According to DFT (PBEsol), Pb3GeO4 (I4mm) (remark: doubtful: it relaxed to a cell whose proportions differ from the given one's by over 8%) has a mean atomic volume of 18.3 Å³ per atom. According to r2SCAN meta-GGA, K2AcNp3O12 (R-3m) has a mean atomic volume of 17.3 Å³ per atom. According to r2SCAN meta-GGA, antiperovskite Sc3InC (Pm-3m) has a mean atomic volume of 18.8 Å³ per atom. At the r2SCAN+U level, BaCu2Ge3O9·H2O (Cmcm) shows a mean atomic volume of 11.6 Å³ per atom. At the r2SCAN meta-GGA level, MgZr2Te3 (R-3m) shows a mean atomic volume of 24.9 Å³ per atom. At the r2SCAN meta-GGA level, NdGa2 (P6/mmm) shows a mean atomic volume of 22.5 Å³ per atom. In the lab, it shows a volume of 22.69 Å³/atom (diffraction). At the DFT (PBEsol) level, HfRe (Pm-3m) shows a mean atomic volume of 17.0 Å³ per atom. According to r2SCAN meta-GGA, Mg6PdZn (I4/mmm) has a mean atomic volume of 19.3 Å³ per atom. According to r2SCAN+rVV10, Cu2Se3 (P2/m) has a mean atomic volume of 19.8 Å³ per atom. At the r2SCAN meta-GGA level, LiGdSi2 (Pnma) shows a mean atomic volume of 18.9 Å³ per atom. At the r2SCAN meta-GGA level, Al2NbO5 (P-1) (no spin) shows a mean atomic volume of 10.0 Å³ per atom. According to r2SCAN+rVV10, Sc4Se5 (C2/m) has a mean atomic volume of 21.9 Å³ per atom. According to r2SCAN meta-GGA, Ti2Au3Zn (P-3m1) has a mean atomic volume of 16.6 Å³ per atom. At the HSE06 hybrid DFT level, Ga4V2O9 (P-3c1) shows a mean atomic volume of 9.8 Å³ per atom. According to r2SCAN+rVV10, ordered Hf0.5Ti0.5S3 (Pm) has a mean atomic volume of 19.6 Å³ per atom. At the r2SCAN meta-GGA level, CdBe2O3 (P42/mnm) shows a mean atomic volume of 9.5 Å³ per atom. According to r2SCAN meta-GGA, La12MgNi5 (Immm) has a mean atomic volume of 29.3 Å³ per atom. According to optPBE-vdW, NaAuSe2 (C2/m) has a mean atomic volume of 26.8 Å³ per atom. Experimentally, NaAuSe2 (P21/c) has a volume of 23.74 Å³/atom (diffraction). According to r2SCAN meta-GGA, Rh2IrSn (Pmmn) has a mean atomic volume of 15.2 Å³ per atom. At the HSE06 hybrid DFT level, Ta4Cr (R-3m) shows a mean atomic volume of 16.8 Å³ per atom. At the PET-OMat-S (machine-learned potential) level, ScPtNiGa (P-6m2) shows a mean atomic volume of 16.1 Å³ per atom. According to PET-OMat-S (machine-learned potential), NaBaAgSnS4 (I-4) (at 2 GPa) has a mean atomic volume of 25.1 Å³ per atom. At the r2SCAN meta-GGA level, Ga3WN5 (P21) shows a mean atomic volume of 13.1 Å³ per atom. According to r2SCAN meta-GGA, Cu4PdAl5O10 (R-3m) has a mean atomic volume of 10.0 Å³ per atom. According to r2SCAN+rVV10, Sc2SnSe5 (Cm) has a mean atomic volume of 25.0 Å³ per atom. According to rev-vdW-DF2, InAl3AsBi3 (R3m) has a mean atomic volume of 32.2 Å³ per atom. According to r2SCAN meta-GGA, Hg2OS (I-42d) has a mean atomic volume of 21.6 Å³ per atom. According to PET-OMat-S (machine-learned potential), NbTiSi4 (Amm2) has a mean atomic volume of 14.7 Å³ per atom. According to SevenNet-0 (machine-learned potential), Lu2SSe2 (Immm) (-2% uniaxial deformation along [001]) has a mean atomic volume of 26.0 Å³ per atom. According to r2SCAN meta-GGA, Ni2GaS3 (Cm) has a mean atomic volume of 16.4 Å³ per atom. According to SevenNet-l3i5 (machine-learned potential), PbBi2Ta2O9 (I4/mmm) has a mean atomic volume of 14.0 Å³ per atom. At the r2SCAN meta-GGA level, La2AgAl7 (P4mm) shows a mean atomic volume of 21.1 Å³ per atom.